Calculated properties

PBEsol+DMFT at 600 K with a fixed double counting run on monoclinic Fe₄B (P2₁/c, No. 14), double counting: fixed, kelvin: 600 finished: share of the density of states projected onto magnetic ions at the poorer gap edge in dynamical mean-field theory (0 if there is no gap or a wide band sets it) = 0.0 %
PBE+D3(BJ) run on trigonal Ta₂W₂S₅Se₃ (P3m1, No. 156) finished: V/N = 19 Å3/atom
GGA-PBEsol run on tetragonal AlAgRuTa (I4̄m2, No. 119) finished: V/N = 15 Å3/atom
r²SCAN run on ScRu2Si2 (P4/nmm) finished: density = 6.39 g/cm3, signed distance to the hull of all other phases (positive above) = 149 meV per atom, atomisation energy per atom = 5.92 eV/atom, density of states at the Fermi level = 0.59 per eV per atom
GGA-PBE run on tetragonal Cr₃N₂ (I4/mmm, No. 139), spin-paired calculation finished: shear modulus of elasticity = 156 GPa, tensile modulus = 397 GPa
r²SCAN run on HfS2 (P-3m1) finished: density = 5.70 g/cm3, signed distance to the hull of all other phases (positive above) = -96 meV per atom, atomisation energy per atom = 5.89 eV/atom; vs measured: density = 6.03 g/cm³ (hexagonal, theoretical density)
GGA-PBEsol run on CsCl-type LaIn (Pm-3m) finished: density = 7.131 g/cm3, mean distance to the closest neighbouring atom = 3.373 Å, length of lattice vector a = 3.895 Å, ⟨d⟩ from the La site to its 8 NNs = 3.373 Å; vs measured: a = 3.985 Å (CsCl type, 298 K)
r²SCAN run on trigonal Bi₂Pt (P31m, No. 157) finished: V/N = 27 Å3/atom; vs measured: Bi2Pt (Pa-3): volume = 25.08 Å³/atom (diffraction)
PET-OMAD-S+D3(BJ) (machine-learned potential) run on rhombohedral GaY₂ScN₄ (R3̄m, No. 166) finished: G_VRH = 85.78 GPa, VRH-averaged elastic modulus E = 223.4 GPa, C11 = 327.4 GPa, C12 = 136.3 GPa, C13 = 102.3 GPa, C33 = 356.3 GPa
GGA-PBEsol run on tetragonal Ti₂MoHfN₄ (I4̄m2, No. 119) finished: density = 8.845 g/cm3, mean distance to the closest neighbouring atom = 2.110 Å, length of lattice vector a = 4.319 Å, c = 8.578 Å, ⟨d⟩ from the Mo site to its 6 NNs = 2.173 Å
r²SCAN run on Ti3N2H2 (R-3m) finished: electrical resistivity at 300 K = 17 uOhm cm
r²SCAN+U run on tetragonal V₂LiO₅ (P4/nmm, No. 129) finished: density = 2.95 g/cm3, signed distance to the hull of all other phases (positive above) = 63 meV per atom